When orthorhombic In3PSb2 (Pmm2) is calculated with PBEsol, the lowest optical phonon at the zone centre (negative if imaginary) is 32.39 cm⁻¹, the mean lattice thermal conductivity at 300 K is 7.001 W/(m K) and the mean lattice thermal conductivity at 300 K with a single isotope of each element is 7.021 W/(m K).
We ran PET-OMat-S (machine-learned potential) on monoclinic Pt3Ag2Cu2 (C2/m) and found that its lowest optical phonon at the zone centre (negative if imaginary) is 75.68 cm⁻¹.
When monoclinic Sb4S5 (P21) (at a pressure of 3 GPa) is calculated with rVV10, the lowest optical phonon at the zone centre (negative if imaginary) is 31.09 cm⁻¹.
We ran PBEsol on rhombohedral GeSi8C (R3m) (at a pressure of 16 GPa) and found that its lowest optical phonon at the zone centre (negative if imaginary) is 42.32 cm⁻¹.
When cubic CuBC4N4 (copper(I) tetracyanoborate) (P-43m) (uniaxial [001] strain of -3%) is calculated with MACE-MPA-0 (machine-learned potential), the lowest optical phonon at the zone centre (negative if imaginary) is 101.4 cm⁻¹.
We ran PBEsol on monoclinic In3AlP3Sb (Cm) and found that its lowest optical phonon at the zone centre (negative if imaginary) is 33.95 cm⁻¹.
When Ag2CdSiTe4 (I-42m) (on the lattice of Ag2CdGeTe4) is calculated with PBEsol, the lowest optical phonon at the zone centre (negative if imaginary) is 30.08 cm⁻¹.
When tetragonal In3Ga2Al2P7 (I-4m2) is calculated with HSE06, the lowest optical phonon at the zone centre (negative if imaginary) is 51.87 cm⁻¹.
When Au2SbAsS4 (P1) (-3% biaxial strain in the (010) plane) is calculated with r²SCAN, the lowest optical phonon at the zone centre (negative if imaginary) is 36.93 cm⁻¹, the mean electronic relative permittivity is 8.442 and the long-wavelength refractive index (mean over directions) is 2.905.
When CaScCu2Si2 (P-3m1) (on the lattice of CaScCu2Ge2) is calculated with MACE-MPA-0 (machine-learned potential), the lowest optical phonon at the zone centre (negative if imaginary) is 92.20 cm⁻¹.
We ran PBEsol on orthorhombic MnNi5 (Cmmm) (sheared by +2.25% between the [100] and [010] axes) and found that its lowest optical phonon at the zone centre (negative if imaginary) is 192.1 cm⁻¹.
When orthorhombic TiMo2TaSi4 (Pmm2) (uniaxial [010] strain of +3%, laterally clamped) is calculated with r²SCAN, the lowest optical phonon at the zone centre (negative if imaginary) is 78.61 cm⁻¹.
When rhombohedral Ti2Co3Zn (R-3m) is calculated with r²SCAN, the lowest optical phonon at the zone centre (negative if imaginary) is -67.55 cm⁻¹.
When Ga2NAs (P-4m2) (+4.5% shear strain between [110] and [001]) is calculated with optPBE-vdW, the lowest optical phonon at the zone centre (negative if imaginary) is 58.77 cm⁻¹.
When CdHg4Se3Te2 (Imm2) (+0.8% biaxial strain in the (001) plane) is calculated with PBEsol, the lowest optical phonon at the zone centre (negative if imaginary) is 17.20 cm⁻¹.
We ran PBEsol on cubic TaPd12 (Im-3) and found that its lowest optical phonon at the zone centre (negative if imaginary) is 68.18 cm⁻¹.
We ran CHGNet 0.3.0 (machine-learned potential) on tetragonal GaAsSiO (P4/nmm) (using the CrAsSiO cell parameters) (remark: doubtful: it relaxed to a cell whose proportions differ from the given one's by over 8%) and found that its lowest optical phonon at the zone centre (negative if imaginary) is 25.46 cm⁻¹.
We ran PBEsol on NiPt5Cu4Ga2 (C2/m) (at 4 GPa) and found that its lowest optical phonon at the zone centre (negative if imaginary) is 33.26 cm⁻¹.
We ran PBEsol on trigonal CdHgZnS3 (P3m1) and found that its lowest optical phonon at the zone centre (negative if imaginary) is 26.29 cm⁻¹.
We ran r²SCAN on HgZn4Te5 (I-4m2) (at 2 GPa) and found that its lowest optical phonon at the zone centre (negative if imaginary) is 21.20 cm⁻¹.
In experiments on HfSe2 (P-3m1), the electronic permittivity is 7.25 (in the basal plane, FTIR micro-reflectance) and the refractive index is 2.84. We ran r²SCAN on tetragonal HfSe2 (hafnium diselenide) (I-42d) and found that its lowest optical phonon at the zone centre (negative if imaginary) is 50.86 cm⁻¹, its mean electronic relative permittivity is 5.224, its long-wavelength refractive index (mean over directions) is 2.286 and its birefringence (extraordinary less ordinary index) is 0.102.
We ran PBEsol on monoclinic Ba4SbICl4 (Cm) (uniaxial [010] strain of +0.5%) and found that its lowest optical phonon at the zone centre (negative if imaginary) is 38.31 cm⁻¹, its mean electronic relative permittivity is 4.359 and its long-wavelength refractive index (mean over directions) is 2.088.
We ran HISS on NiCuTe (P4/nmm) and found that its lowest optical phonon at the zone centre (negative if imaginary) is 77.28 cm⁻¹.
In the lab, unstrained HfO2 (phase not stated) shows an electronic permittivity of 4 (from refractive index squared) and a refractive index of 2.122 (at 589 nm). We ran PBEsol on orthorhombic HfO2 (hafnium dioxide) (Pmn21) (sheared by +1.12% between the [100] and [010] axes) and found that its lowest optical phonon at the zone centre (negative if imaginary) is 116.0 cm⁻¹, its mean electronic relative permittivity is 5.113 and its long-wavelength refractive index (mean over directions) is 2.261.